How well do first-principles methods describe moissanite-6H (SiC)?

Electron mass
- calculated, mBJ: 0.535 m_e
- calculated, DFT-LDA: 0.502 m_e
- calculated, HSE06 with spin-orbit coupling where it matters, over all directions: 0.49 m_e
- calculated, GGA-PBEsol: 0.493 m_e
- calculated, GFN1-xTB (tight binding): 0.612 m_e
- calculated, GLLB-SC: 0.607 m_e
- calculated, optB88-vdW: 0.535 m_e
- calculated, LAK: 0.593 m_e
- calculated, r²SCAN+D4: 0.481 m_e
- calculated, WC: 0.492 m_e
- calculated, GGA-PBE: 0.499 m_e
- calculated, PBEsol+D3(BJ): 0.491 m_e
- calculated, r²SCAN: 0.5 m_e
- calculated, HSE: 0.545 m_e
- measured: 0.61 m_e (6H)
- measured: 0.69 m_e (6H)

Heat capacity at 300 K
- calculated, PET-OMAD-S (machine-learned potential): 27.42 J/(K mol SiC)
- calculated, GGA-PBEsol: 27.32 J/(K mol SiC)
- measured: 26.8 J/(mol K) (heat capacity, 6H, 300 K)
- measured: 27.6 J/(mol K) (heat capacity, α (6H), single crystal)
- measured: 27 J/(mol K) (heat capacity, 6H, 300 K)
- measured: 26.7 J/(mol K) (heat capacity, 6-layer polytype, 298.15 K, evaluated compilation)

Bulk modulus
- calculated, Tersoff (force field): 224.3 GPa
- calculated, the RPA on the bulk modulus (on r²SCAN's orbitals): 224 GPa
- calculated, GGA-PBEsol: 221.6 GPa
- calculated, HSE: 233.1 GPa
- calculated, GGA-PBE: 213.1 GPa
- calculated, MACE-MPA-0 (machine-learned potential): 218 GPa
- calculated, PET-OMAD-S (machine-learned potential): 212.8 GPa
- calculated, r²SCAN: 227.7 GPa
- calculated, revPBE: 210.4 GPa
- calculated, GFN1-xTB (tight binding): 204.2 GPa
- calculated, PET-OMat-S (machine-learned potential): 212.1 GPa
- calculated, rev-vdW-DF2: 215.1 GPa
- calculated, PBE+D3: 219.2 GPa
- measured: 216.5 GPa (6H, ultrasonic)

Cohesive energy
- calculated, r²SCAN+rVV10: 6.59 eV/atom
- calculated, GGA-PBE: 6.41 eV/atom
- calculated, r²SCAN: 6.44 eV/atom
- measured: 6.34 eV per atom (6H)
- measured: 1238.6 kJ/mol, or 6.4185 eV per atom (6H, 298 K, enthalpy of atomisation from thermochemical data)

Debye temperature
- calculated, r²SCAN: 1192 K
- calculated, GFN1-xTB (tight binding): 996.9 K
- calculated, MACE-MPA-0 (machine-learned potential): 1073 K
- calculated, Tersoff (force field): 1133 K
- calculated, PET-OMAD-S (machine-learned potential): 1112 K
- calculated, rev-vdW-DF2: 1149 K
- calculated, HSE: 1187 K
- calculated, GGA-PBEsol: 1145 K
- calculated, revPBE: 1150 K
- calculated, PBE+D3: 1150 K
- measured: 1200 K (6H, 300 K)

C13
- calculated, revPBE: 48.58 GPa
- calculated, GFN1-xTB (tight binding): 84.57 GPa
- calculated, PBE+D3: 56.26 GPa
- calculated, PET-OMat-S (machine-learned potential): 51.5 GPa
- calculated, r²SCAN: 51.7 GPa
- calculated, Tersoff (force field): 64.47 GPa
- calculated, PET-OMAD-S (machine-learned potential): 56.67 GPa
- calculated, GGA-PBEsol: 57.58 GPa
- calculated, HSE: 58.14 GPa
- calculated, MACE-MPA-0 (machine-learned potential): 62 GPa
- calculated, GGA-PBE: 52 GPa
- measured: 52 GPa (6-layer polytype, single crystal, 300 K)
- measured: 50 GPa (6H, single crystal)

C44
- calculated, GGA-PBEsol: 159.3 GPa
- calculated, HSE: 173.5 GPa
- calculated, revPBE: 161.3 GPa
- calculated, PBE+D3: 161.4 GPa
- calculated, PET-OMat-S (machine-learned potential): 159 GPa
- calculated, Tersoff (force field): 159.7 GPa
- calculated, MACE-MPA-0 (machine-learned potential): 136.7 GPa
- calculated, PET-OMAD-S (machine-learned potential): 150.6 GPa
- calculated, GGA-PBE: 159.8 GPa
- calculated, r²SCAN: 175 GPa
- calculated, GFN1-xTB (tight binding): 116.3 GPa
- measured: 163 GPa (6H)
- measured: 168 GPa (6H, single crystal, 298 K, mixed polytype specimen, predominantly 6H)

C11
- calculated, revPBE: 481.7 GPa
- calculated, MACE-MPA-0 (machine-learned potential): 450.3 GPa
- calculated, GGA-PBEsol: 494.2 GPa
- calculated, GFN1-xTB (tight binding): 399.1 GPa
- calculated, PET-OMAD-S (machine-learned potential): 468.9 GPa
- calculated, PBE+D3: 492.9 GPa
- calculated, GGA-PBE: 483.7 GPa
- calculated, HSE: 526.3 GPa
- calculated, PET-OMat-S (machine-learned potential): 480.5 GPa
- calculated, r²SCAN: 523.2 GPa
- calculated, Tersoff (force field): 485 GPa
- measured: 500 GPa (6H, single crystal, 298 K, mixed polytype specimen, predominantly 6H)
- measured: 501 GPa (6-layer polytype, single crystal, 300 K)

C33
- calculated, Tersoff (force field): 544.1 GPa
- calculated, HSE: 579.1 GPa
- calculated, PBE+D3: 540.9 GPa
- calculated, GGA-PBE: 532 GPa
- calculated, MACE-MPA-0 (machine-learned potential): 540.5 GPa
- calculated, PET-OMat-S (machine-learned potential): 531.5 GPa
- calculated, r²SCAN: 575.5 GPa
- calculated, GFN1-xTB (tight binding): 450.3 GPa
- calculated, PET-OMAD-S (machine-learned potential): 524.1 GPa
- calculated, revPBE: 530.8 GPa
- calculated, GGA-PBEsol: 545.4 GPa
- measured: 565 GPa (6H, single crystal)
- measured: 553 GPa (6-layer polytype, single crystal, 300 K)

Thermal expansion at 300 K
- calculated, GGA-PBEsol: 2.292 10⁻⁶/K
- calculated, PET-OMAD-S (machine-learned potential): 2.349 10⁻⁶/K
- calculated, r²SCAN: 2.5 10⁻⁶/K
- measured: 4.8 10⁻⁶/K (6H)
- measured: 4.2 10⁻⁶/K (α (6H))
- measured: 4.7 10⁻⁶/K (6H)
- measured: 4.3 10⁻⁶/K (6H)